DFT results

Compound, Space group, System, Functional, Remark, Result, experiment
C5H6N3NaO7, "P21/m, monoclinic", -, r2SCAN+rVV10, -, field gradient Vzz (Na) 1.24 ×10²¹ V/m²; field gradient's asymmetry (Na) 0.78; quadrupole coupling size (Na) 3.11 MHz; highest NQR line (Na) 1.71 MHz, -
PtGeSi, P21/c, -, DFT (r2SCAN), -, states at the Fermi level 0.38 per eV per atom, -
amorphous 57.3ZrO2·38.5SiO2·4.2La2O3, -, -, r2SCAN+rVV10, a learned potential made the glass, density 4.45 g/cm³, -
CuAgF3, "P21/c, monoclinic", -, r2SCAN+U, -, field gradient Vzz (Ag) 7.24 ×10²¹ V/m²; field gradient's asymmetry (Ag) 0.64; field gradient Vzz (Cu) -21.8 ×10²¹ V/m²; field gradient's asymmetry (Cu) 0.59; quadrupole coupling size (Cu) 116 MHz; highest NQR line (Cu) 61.3 MHz, -
ZrTi2N4, Cmcm, (023) surface, DFT (r2SCAN), -, surface energy 1.68 J/m², -
ScSi2, I41/amd, -, DFT (r2SCAN), -, resistivity at 300 K 24.0 μΩ cm, -
Ni3TeO6, "Ia-3, cubic", -, DFT (r2SCAN), -, calculated band gap 1.53 eV, "Ni3TeO6 (R3): band gap 2.6 eV (single crystal, optical transmittance)"
TaSi4C5, P3m1, -, GFN1-xTB (tight binding), -, lowest optical phonon at the zone centre (negative if imaginary) 51.98 cm⁻¹, -
Ga12SrO19, "P63mc, hexagonal", -, DFT (r2SCAN), -, electron mass (in the ab plane) 0.28 m_e; electron mass (along c) 0.30 m_e, -
ordered Hf0.5Zr0.5O2, "Pc, monoclinic", "La_Zr-W_Hf, an ordered alloy", PBE0, some electrons of La_Zr–W_Hf(-4) may be the host's own, transition level above valence band (-3/-4) 5.56 eV, -
Sr2CrO4, Pna21, -, r2SCAN+U, -, net magnetic moment 0.29 μB per atom, -
"crystalline NbTiN2 deposited on ZrO2, interfacial oxygen 4.5 nm⁻²", -, -, DFT (r2SCAN), a learned potential made the glass; this method failed its lab check, effective work function 4.680 eV, -